First-principles data

We ran r2SCAN on AgAu3Pd4 (P2/m) and found that its E above hull is 28 meV atom⁻¹, its cohesive energy Ec is 3.77 eV/atom, its D(EF) is 0.53 per eV per atom, its Sommerfeld parameter γ from the bare DOS at EF is 9.92 mJ/(mol K²), its ρ is 14.46 g/cm³ and its SOC-corrected formation energy is -0.085 eV/atom.
We ran r2SCAN on Co2ZnZr2 (P4/mbm) and found that its E above hull is 84 meV atom⁻¹, its cohesive energy Ec is 4.69 eV/atom, its D(EF) is 0.58 per eV per atom, its Sommerfeld parameter γ from the bare DOS at EF is 6.90 mJ/(mol K²) and its ρ is 7.51 g/cm³.
We ran r2SCAN on Ca4ScS5 (I4/mmm) and found that its E above hull is 49 meV atom⁻¹, its cohesive energy Ec is 5.06 eV/atom, its D(EF) is 0.20 per eV per atom, its Sommerfeld parameter γ from the bare DOS at EF is 4.7 mJ/(mol K²) and its ρ is 2.78 g/cm³.
When Co2GaGe2 (P-3m1) is calculated with PBEsol+DMFT, the Sommerfeld coefficient γ is 4.560 mJ/(mol K²).
When KSr5Mn6O18 (P63/mcm) is calculated with r2SCAN, harmonic, the upper-to-lower edge frequency ratio of the lowest phonon band gap (r2SCAN, 1 if no gap) is 1.07, the ZPVE (r²SCAN) is 63.3 meV atom⁻¹ and the vibrational entropy S_vib at 298 K (r2SCAN) is 609 J/(mol K).
We ran r2SCAN+rVV10 on amorphous Ge50As17Se24Te9 (remark: a learned potential made the glass) and found that its phonon entropy Sph (T = 300 K) is 4.71 k_B per atom and its zero-point vibrational energy is 27.1 meV atom⁻¹.
We ran r2SCAN on ordered Ga0.75Al0.25 (Cmmm) and found that its E above hull is 126 meV atom⁻¹, its cohesive energy Ec is 2.90 eV/atom, its D(EF) is 0.36 per eV per atom, its Sommerfeld parameter γ from the bare DOS at EF is 0.86 mJ/(mol K²) and its ρ is 5.72 g/cm³.
When Hf2NZn (P6_3/mmc) is calculated with r2SCAN, harmonic, at constant volume, the r²SCAN-calculated harmonic lattice heat capacity Cv at 298 K is 87.6 J/(mol K).
We ran r2SCAN on Y3Pd12Cu (P4/mmm) and found that its E above hull is 23 meV atom⁻¹, its cohesive energy Ec is 4.75 eV/atom, its D(EF) is 0.71 per eV per atom, its Sommerfeld parameter γ from the bare DOS at EF is 26.9 mJ/(mol K²) and its ρ is 10.14 g/cm³.
We ran r2SCAN on As4GaLa2Pd3 (P-4m2) and found that its E above hull is 133 meV atom⁻¹, its cohesive energy Ec is 4.35 eV/atom, its D(EF) is 0.47 per eV per atom, its Sommerfeld parameter γ from the bare DOS at EF is 11.1 mJ/(mol K²) and its ρ is 7.95 g/cm³.
When In4GeSb2Te (I-42m) is calculated with r2SCAN+rVV10, the vibrational entropy S_vib at T = 50 K is 68.0 J/(mol K), the vibrational entropy S_vib at T = 100 K is 154.4 J/(mol K), the vibrational entropy S_vib at T = 200 K is 272.8 J/(mol K), the vibrational entropy S_vib at T = 298 K is 348.0 J/(mol K), the vibrational entropy S_vib at T = 600 K is 484.8 J/(mol K) and the vibrational entropy S_vib at T = 1000 K is 586.4 J/(mol K).
When NbRu (P4/mmm) is calculated with PBEsol+DMFT, the Sommerfeld coefficient γ is 6.554 mJ/(mol K²).
When GaMn3Ti2 (P6_3/mmc) is calculated with r2SCAN, the cohesive energy Ec is 3.88 eV/atom, the D(EF) is 0.81 per eV per atom, the Sommerfeld parameter γ from the bare DOS at EF is 11.40 mJ/(mol K²) and the ρ is 6.26 g/cm³.
When ordered ZrZnIn0.5Ga0.5 (P-6m2) is calculated with r2SCAN, the E above hull is 49 meV atom⁻¹, the cohesive energy Ec is 3.69 eV/atom, the D(EF) is 0.36 per eV per atom, the Sommerfeld parameter γ from the bare DOS at EF is 2.58 mJ/(mol K²) and the ρ is 7.53 g/cm³.
When AgAuNSr4 (Cmcm) is calculated with r2SCAN, the E above hull is 79 meV atom⁻¹, the cohesive energy Ec is 3.14 eV/atom, the D(EF) is 0.44 per eV per atom, the Sommerfeld parameter γ from the bare DOS at EF is 7.35 mJ/(mol K²), the ρ is 5.28 g/cm³ and the SOC-corrected formation energy is -0.530 eV/atom.
When CoPt (R-3m) is calculated with r2SCAN, the E above hull is 122 meV atom⁻¹, the cohesive energy Ec is 5.22 eV/atom, the D(EF) is 0.81 per eV per atom, the Sommerfeld parameter γ from the bare DOS at EF is 3.80 mJ/(mol K²), the ρ is 15.78 g/cm³ and the SOC-corrected formation energy is -0.007 eV/atom. In experiments on CoPt (P4/mmm), the formation enthalpy is -25 kJ/mol, or -0.13 eV/atom (thermochemical compilation). In experiments on CoPt (P4/mmm), the density is 15.5 g/cm³ (equiatomic permanent-magnet alloy).